When unstrained CeRbS2 (R-3m) is measured, the volume is 29.77 Å³/atom (293 K, diffraction). CeRbS₂ in R3̄m (uniaxial strain ε = +1.2% along [11̄00]) was studied in HSE06 hybrid DFT, where its volume equals 30.2 Å³/atom.
Within DFT (PBEsol), Ga₂CuPd₄Mn in P4/mmm (under 1.5 GPa pressure) is found to have a density of states within about 0.4 eV of the Fermi level of 0.403 states/eV per atom and a largest spin moment on one atom of 3.696 μB.
vacancy-ordered double perovskite cesium tellurium bromide was studied in DFT (PBE), where its formation energy equals -1.11 eV/atom.
LiLu2RuO6 in P21/c (-2.4% uniaxial strain along [010], other dimensions held) was studied in HSE06 hybrid DFT, where its calculated band gap equals 2.20 eV.
Within r2SCAN meta-GGA, PtRhSc₂ in P4/mmm is found to have a field gradient Vzz (Sc) of -0.31 ×10²¹ V/m², a field gradient's asymmetry (Sc) of 0.00, a quadrupole coupling size (Sc) of 1.64 MHz, a highest NQR line (Sc) of 0.351 MHz and a field gradient's asymmetry (Rh) of 0.00.
Electrons in C6H8Cl2N2O2Zn in Pc was studied in HSE06+SOC (remark: The electrons are so heavy that they may hop rather than move in bands, which the calculation assumes), where its Seebeck coefficient at 300 K (doping 1e+18 per cm³) equals -712 μV/K, its Seebeck coefficient at 300 K (doping 1e+19 per cm³) equals -513 μV/K, its Seebeck coefficient at 300 K (doping 1e+20 per cm³) equals -315 μV/K and its Seebeck coefficient at 300 K (doping 1e+21 per cm³) equals -117 μV/K.
MoCr₂O₆ in P4₂/mnm (temp. 600 K) was studied in r2SCAN+U, where its frequency below which heat is carried (50%) equals 97 cm-1 and its frequency below which heat is carried (90%) equals 271 cm-1.
Within r2SCAN meta-GGA, Sb₂O₃ (antimony trioxide) in Pccn is found to have a field gradient Vzz (Sb) of -37.8 ×10²¹ V/m², a field gradient's asymmetry (Sb) of 0.36, a quadrupole coupling size (Sb) of 496 MHz and a highest NQR line (Sb) of 145 MHz.
Within r2SCAN+rVV10, RhMnSe₂ in Pmm2 is found to have a field gradient Vzz (Mn) of 2.29 ×10²¹ V/m², a field gradient's asymmetry (Mn) of 0.59, a quadrupole coupling size (Mn) of 18.3 MHz, a highest NQR line (Mn) of 5.18 MHz, a field gradient Vzz (Rh) of 5.10 ×10²¹ V/m² and a field gradient's asymmetry (Rh) of 0.20.
Within r2SCAN+SOC, ScBiS₃ in P2₁/m (remark: The undoped crystal's own electrons and holes change the coefficient by 10 μV/K or more up to 10¹⁸ per cm³ at 900 K, and the second set's often at heavier doping and lower temperature too. Those values hang on the gap, and on giving electrons and holes the same relaxation time. r2SCAN usually makes a gap too narrow. HSE06 gives these bands a gap of 1.39 eV) is found to have a undoped carriers of each sign (600 K) of 4.2e+15 per cm³ and a undoped carriers of each sign (900 K) of 2.4e+17 per cm³.
Within sX-LDA, Be₂Si₂P₃As in C2 is found to have a calculated band gap of 1.32 eV.
Within HSE06+BSE, NaCs₂SbO₄ in I4̄ (under 0.5 GPa pressure) is found to have a binding energy of the lowest direct exciton of 1.402 eV, an energy of the lowest bright exciton of 3.776 eV and a refractive index at 589 nm with excitons of 1.846.